| compound | space group | case | method | remark | result |
|---|---|---|---|---|---|
| zincochromite (zinc chromite) | - | (311) slab | r2SCAN | - | surface formation energy 1.98 J/m^2 |
| rubidium sodium gold oxide (Rb2NaAuO) | #123 | - | SOGGA11 | - | lowest zone-center optical phonon frequency (negative if imaginary) -130.7 cm-1 |
| La3SbN2 | Pmmn | - | r2SCAN | - | electron mass parallel to the a-axis 0.12 m0; electron effective mass along c 0.24 m0; electron effective mass along b 1.1 m0 |
| erbium tantalate | #13 | - | r2SCAN | - | elastic tensor component C46 -3.3 GPa |
| Au2PtAl intermetallic | #99 | - | r2SCAN | - | real part ε1 of the complex permittivity for 633 nm light -14; ε″(633 nm) 10 |
| SrB4O6F2 | P-1 | holes | r²SCAN+SOC | The holes are so heavy that they may hop rather than move in bands, which the calculation assumes | absolute Seebeck coefficient S(T = 600 K) at doping level N = 1e+18 cm⁻³ 830 μV K⁻¹; absolute Seebeck coefficient S(T = 600 K) at doping level N = 1e+19 cm⁻³ 631 μV K⁻¹; absolute Seebeck coefficient S(T = 600 K) at doping level N = 1e+20 cm⁻³ 433 μV K⁻¹; absolute Seebeck coefficient S(T = 600 K) at doping level N = 1e+21 cm⁻³ 230 μV K⁻¹ |
| Cs2UOBr5 | #107 | - | HSE06 | - | calculated minimum vertical gap between the valence and conduction bands 3.66 eV |
| zirconium tungsten silicide (ZrWSi) | #62 | - | PBEsol | - | net spin moment 0.00 Bohr magnetons per atom |
| Ba2Pd3Sn5 intermetallic | #72 | - | r2SCAN | - | electron occupation of the 5p subshell per tin atom 2.9; band center ε_5p − EF of occupied Sn states -2.67 eV |
| zirconium iron silicide (ZrFe5Si3) | #123 | - | r²SCAN+DMFT at 600 K with a fixed double counting | - | minimum of the magnetic-ion character at the VBM and at the CBM (DMFT, 0 if gapless or if the gap is set by a wide band) 0.00 %; DMFT average long-lived local moment per Fe atom 1.04 μ_B |
| Cs3MnO3 | P-1 | at 300 K | r²SCAN+U | - | lattice thermal conductivity 0.84 W m-1 K-1; isotopically pure lattice thermal conductivity 0.84 W m-1 K-1; lattice thermal conductivity of a polycrystal with 100 nm grains 0.74 W m-1 K-1; thermal diffusivity of the lattice 0.54 mm²/s; constant-volume volumetric heat capacity ρc_v 1.56 MJ/(m³ K); heat-capacity-weighted anharmonic linewidth-to-frequency ratio in percent 5.0 |
| Sc2TiPd5 intermetallic | #55 | - | r2SCAN | - | plasma frequency ωp 3.06 eV; rms band velocity at the Fermi level 3.00 ×10⁵ m/s; resistivity–mean free path product (ρλ) 17.2 ×10⁻¹⁶ Ω m²; minimum plasma frequency 2.72 eV; maximum Drude plasma frequency 3.34 eV; electrical resistivity times electron mean free path (ρ·λ) for transport along the best axis 14.9 ×10⁻¹⁶ Ω m² |
| Rb2Al2BiAsH2 | #6 | -0.8% uniaxial strain along [010] | PBEsol | - | average volume per atom 25.4 Å³ per atom |
| Tl2Co(SeO4)2·6H2O | P21/c | - | r²SCAN+U | - | dNN(H–O) 0.98 Å; dNN(Se–O) 1.64 Å; dNN(Co–O) 2.05 Å; dNN(Tl–O) 2.79 Å |
| β′-AgZn (100) surface | #221 | Zn termination above Ag | r2SCAN | - | vacuum work function 3.80 eV |
| lithium iron oxide (LiFeO3) | #148 | - | M08-SO | - | calculated max. energy gap near EF 4.828 eV; calculated E_gap (HOMO-LUMO) 4.828 eV; highest spin magnetic moment among all atomic sites 3.351 μ_B |
| cesium lithium bromide (CsLi2Br3) | #71 | - | r²SCAN+rVV10 | - | EFG Vzz (Cs) 3.93 ×10²¹ V/m²; EFG asymmetry parameter η at the Cs site 0.01; Cs quadrupolar coupling magnitude 0.326 MHz; highest-frequency Cs NQR line 0.070 MHz; EFG Vzz (Li) -0.034 ×10²¹ V/m²; EFG asymmetry parameter η at the Li site 0.72 |
| MgScCuZn intermetallic | #215 | - | r2SCAN | doubtful | energy relative to the F-43m ordering 53.33 meV per atom |
| PuAl3 | Pm-3m | - | LDA (VWN) | not the ground state; doubtful | net spin moment 1.34 Bohr magnetons per atom |
| SrCa(CO3)2 | #148 | - | PBEsol ΔSCF, scaled to measurement | in a strongly distorted host | estimated position of the lowest-energy 4f–5d absorption of trivalent cerium 3.84 eV |
| cubic IrAs3 (110)/orthorhombic SnS (100) | - | - | r²SCAN+rVV10 with HSE06 band edges | - | ΔEv (film relative to the substrate) 1.06 eV |
| chromium americium oxide (CrAmO3) | #62 | - | HSE06 | - | calculated Eg 2.81 eV |
| cobalt iridium antimonide (CoIrSb2) | #164 | - | r2SCAN | - | density of states at the Fermi level 0.48 per eV per atom |
| potassium copper cobalt chloride (K2CuCoCl6) | #2 | - | r²SCAN+U shifted to the HSE06 gap | - | calculated absorption onset energy minus bandgap 0.06 eV; photon energy at which the direct absorption coefficient reaches 10 μm⁻¹ 2.64 eV; direct absorption coefficient at 589 nm 0.00 per μm; theoretical maximum power conversion efficiency of a 0.5 μm thick solar cell from direct absorption 12.1 % |
| LaAu3Sn | Cmcm | - | r2SCAN | - | EFG Vzz (La) -4.37 ×10²¹ V/m²; EFG asymmetry parameter η at the La site 0.53; La quadrupolar coupling magnitude 21.7 MHz; highest-frequency La NQR line 4.52 MHz; EFG Vzz (Sn) -13.5 ×10²¹ V/m²; EFG asymmetry parameter η at the Sn site 0.42 |
| RbCsAuBi intermetallic | #40 | - | r²SCAN+D3(BJ)-ATM | - | heat of formation -0.52 eV/atom |
| lithium silver rhodium bromide (LiAg2RhBr6) | #146 | - | r²SCAN+rVV10 | - | average QTAIM charge of Li 0.91 e; average QTAIM charge of Ag 0.52 e; average QTAIM charge of Rh 0.72 e; average QTAIM charge of Br -0.44 e |
| Heusler Au2MnAl (100) surface | - | 2 Au termination above MnAl | r2SCAN | - | vacuum work function 4.77 eV |
| KNd(SO4)2 | #2 | - | r2SCAN | - | B/G 1.62; P-wave velocity VP 4.30 km/s; transverse speed of sound 2.50 km/s; Debye sound velocity vD 2.78 km/s; characteristic Debye temperature Θ 350 K; lower limit of lattice thermal conductivity 0.93 W m-1 K-1 |
| GaAsP (18.75% P)–InAlAs (12.5% In) heterointerface, (001) orientation, at the in-plane lattice constant of GaAs | - | - | HSE06+SOC | - | ΔEc (second layer relative to the first layer) 0.046 eV; ΔEv (first layer relative to the second layer) 0.363 eV; calculated energy gap of the first layer 1.459 eV; calculated energy gap of the second layer 1.869 eV |
| cesium potassium gold chloride (Cs2K2AuCl3) | #123 | - | r²SCAN+SOC | - | calculated Eg 3.50 eV |
| BaNb2O6 | C2/m | at 300 K | r2SCAN | - | median group velocity of heat-carrying phonons along the direction of lowest thermal conductivity 1.6 km/s; median lifetime of heat-carrying phonons along the direction of lowest thermal conductivity 9.9 ps |